## Gd3O2F4 [#139]
SevenNet-0 (machine-learned potential) results
atomic volume: 13.3 Å3/atom

## CrAsSe [Pca21], neutral Se-on-Cr antisite, 24-atom cell, from the pure elements
PBEsol results
E_f: 1.20 eV

## Al6N5As [#146], ε_biax = +0.5% in the (0001) plane
TASK results
electron effective mass: 0.28 m_e

## K3AuGe4 [#59]
r2SCAN + spin-orbit coupling results
remark: The undoped crystal's own electrons and holes change the coefficient by 10 μV/K or more up to 10¹⁸ per cm³ at 900 K, and the second set's often at heavier doping and lower temperature too. Those values hang on the gap, and on giving electrons and holes the same relaxation time. r2SCAN usually makes a gap too narrow. HSE06 gives these bands a gap of 1.13 eV
undoped Seebeck coefficient at 600 K: 89 uV/K
undoped Seebeck coefficient at 900 K: 97 uV/K

## KNa2IrO4 [I-4]
r²SCAN results
nearest-neighbour Ir–O distance: 1.85 Å
nearest-neighbour Na–O distance: 2.31 Å
nearest-neighbour K–O distance: 2.68 Å

## Y2C [#166]
vdW-DF3-opt2 results
atomic volume: 22.4 Å3/atom
experiment: volume = 22.71 Å³/atom (diffraction)

## EuGdSe2 [#166]
r2SCAN+rVV10 results
hyperbolic window width: 0.00 eV
interband ε2 averaged over 800–2500 nm: 8.4

## ZrMnNi4 [#216]
r²SCAN results
Zr 4d electron count per atom (filled states): 3.3
occupied Zr 4d band center relative to the Fermi level: -2.87 eV
Mn 3d electron count per atom (filled states): 5.5
occupied Mn 3d band center relative to the Fermi level: -3.26 eV
Ni 3d electron count per atom (filled states): 8.8
occupied Ni 3d band center relative to the Fermi level: -2.23 eV

## amorphous WO3, P on O's site, mean over sites
HSE06 results
remark: this method missed its lab check; a learned potential made the glass; only 2 of 6 sites gave a value
vertical transition level (0 → +1) relative to the valence band maximum: 1.18 eV
unrelaxed charge transition level, energy below E_CBM, 0 → +1 in the 0 geometry: 2.54 eV

## stannite Cu2ZnSiTe4 [#121]
r2SCAN+rVV10 results
bulk modulus B: 60 GPa

## LaAg4In2 [#139]
r²SCAN results
La 5d contribution to N(EF) in states per eV per La atom: 0.84
La 4f contribution to N(EF) in states per eV per La atom: 0.099
Ag 4d contribution to N(EF) in states per eV per Ag atom: 0.047
In 5s contribution to N(EF) in states per eV per In atom: 0.036
In 5p contribution to N(EF) in states per eV per In atom: 0.39

## olivine LiMgPO4, n-type carriers
HSE06 + spin-orbit coupling results
Seebeck coefficient S at T = 900 K and doping concentration 1e+18 cm⁻³: -550 uV/K
Seebeck coefficient S at T = 900 K and doping concentration 1e+19 cm⁻³: -353 uV/K
Seebeck coefficient S at T = 900 K and doping concentration 1e+20 cm⁻³: -169 uV/K

## Cu2ZnSiSe2Te2 [#5]
PBEsol results
atomic volume: 23.2 Å3/atom

## KRhVS3 [P21/m]
r2SCAN shifted to the HSE06 gap results
computed absorption onset relative to the band gap: 0.07 eV
threshold energy for direct absorption of 10 per micrometer: 1.46 eV
ideal solar cell efficiency for a 0.5 μm thick absorber with direct absorption only: 27.7 %

## MgAu2Al [#194]
r²SCAN results
11 component of the elastic stiffness tensor in Voigt notation: 192 GPa
12 component of the elastic stiffness tensor in Voigt notation: 88.3 GPa
13 component of the elastic stiffness tensor in Voigt notation: 70.5 GPa
33 component of the elastic stiffness tensor in Voigt notation: 172 GPa
44 component of the elastic stiffness tensor in Voigt notation: 43.0 GPa

## V5Si4 [P41212]
r²SCAN results
V 3d electron count per atom (filled states): 4.1
occupied V 3d band center relative to the Fermi level: -2.21 eV
Si 3p electron count per atom (filled states): 3.0
occupied Si 3p band center relative to the Fermi level: -4.12 eV

## Ni7GaSb2 [#139]
r²SCAN results
ρ × λ (worst axis): 14.9 ×10⁻¹⁶ Ω m²

## Rb3Sr(PO4)2 [#12]
r²SCAN results
distance to the convex hull: 44 meV atom⁻¹
cohesive energy: 4.91 eV per atom
mass density: 3.74 g/cm3

## ordered Cd0.8Hg0.2Se [#82]
PET-OMAD-S (machine-learned potential) results
C44: 21.97 GPa
ν_VRH: 0.368
longitudinal sound speed in the polycrystalline material: 3.401 km s⁻¹
transverse wave speed cT in a polycrystalline solid: 1.555 km s⁻¹
Debye temperature (elastic): 171.3 K

## KNaI2Cl4 [#2]
PET-MAD-S 1.6 (machine-learned potential) results
E_f: -1.25 eV per atom

## Ta4Co5As5 [#82], tellurium on the arsenic site, 2c site (0, 0.5, 0.25), most favorable growth conditions for this defect
r2SCAN with HSE06 band edges results
energy of formation for net charge +1 with the electron chemical potential at the VBM: -0.74 eV
energy of formation for net charge 0 with the electron chemical potential at the VBM: 1.09 eV

## MgCu [R-3m]
r²SCAN results
ρ × λ (worst axis): 8.56 ×10⁻¹⁶ Ω m²

## Y6PdP2Se3 [#12]
r²SCAN results
interband imaginary permittivity ε″ at 0.5 eV: 47
interband imaginary permittivity ε″ at 0.75 eV: 29
interband imaginary permittivity ε″ at 1 eV: 23
interband imaginary permittivity ε″ at 1.25 eV: 11
interband imaginary permittivity ε″ at 1.5 eV: 6.3
interband imaginary permittivity ε″ at 2 eV: 3.9

## Au5InTe [P4/mmm]
r²SCAN results
Au 5d contribution to N(EF) in states per eV per Au atom: 0.12
In 5s contribution to N(EF) in states per eV per In atom: 0.16
In 5p contribution to N(EF) in states per eV per In atom: 0.38
Te 5s contribution to N(EF) in states per eV per Te atom: 0.016
Te 5p contribution to N(EF) in states per eV per Te atom: 0.70